Formula, Space group, Case, Functional, Remark, Volume [A^3/atom], experimental value
GaAl2P3, Imm2, +3% biaxial strain in the (001) plane, GFN1-xTB (tight binding), -, 22, -
Ga2AlP3, Cm, at 1 GPa, GFN1-xTB (tight binding), -, 22, -
La4Bi3Te, Cmmm, -, r²SCAN+rVV10, -, 36, -
VAl2, Cmmm, -, DFT-r2SCAN, -, 14, -
MgGa3O, Pm-3m, -, DFT-r2SCAN, -, 17, -
Rb2KLiBr4, Imma, -, r²SCAN+rVV10, -, 34, -
KCaHf2O6, Cmmm, -, SevenNet-0 (machine-learned potential), -, 14, -
Pt2Au3Zn4, C2/m, -, DFT-r2SCAN, -, 15, -
Y3Mg3Pt2Ga, P-62m, -, DFT-r2SCAN, -, 22, -
NbCo2, P63/mmc, -, DFT-PBEsol, -, 12, NbCo2 (Fd-3m): volume 12.95 Å³/atom (diffraction)
CrRh4, I4/m, -2% biaxial strain in the (001) plane, DFT-PBEsol, -, 13, -
MgCN2, R-3m, -2% biaxial strain in the (0001) plane, MACE-MPA-0 (machine-learned potential), -, 11, -
YRhPtSi2, I-4m2, -, DFT-r2SCAN, -, 16, -
Ti4Ta2NbMo2, P-1, -, DFT-r2SCAN, -, 17, -
NiSe, R3m, -, r²SCAN+rVV10, -, 16, NiSe (P63/mmc): volume 15.55 Å³/atom (diffraction)
C8H12Se4, P-1, -, HSE06+D3(BJ), -, 12, -
ZrPdPtAu, I-4m2, -, DFT-r2SCAN, -, 17, -
Y2MgPt2, Immm, -, DFT-r2SCAN, -, 22, -
Fe3Co3Mn2, Fmmm, -, DFT-PBEsol, doubtful, 10, -
ZrPt5Ag2, I4/mmm, -, OFR2, -, 16, -
Pt2CoNiAl6, Pm, +1.5% biaxial strain in the (001) plane, DFT-r2SCAN, -, 15, -
CsTlO2, R-3m, -0.75% biaxial strain in the (0001) plane, DFT-r2SCAN, -, 18, -
GdMoO4F, P21/c, -, DFT-r2SCAN, -, 14, -
Sc12In3Sn, P4/mmm, -, DFT-r2SCAN, -, 23, -
Pd2As, Cmc21, -, DFT-r2SCAN, -, 16, volume 14.98 Å³/atom (diffraction)
Hf2MnZn, P4/mmm, -, DFT-r2SCAN, -, 18, -
Tl2Sr2NpO6, C2/m, -, DFT-r2SCAN, -, 20, -
Sc4Mo5C9, P-6m2, -, DFT-r2SCAN, -, 11, -
MgZn2V3O8, C2/m, -, r²SCAN+U, -, 10, -
SnGe3, R3m, -, vdW-DF2, -, 30, -
BaSrZn4O6, C2/m, -, DFT-PBEsol, -, 14, -
BaAu9Bi2, R-3m, -, DFT-r2SCAN, -, 22, -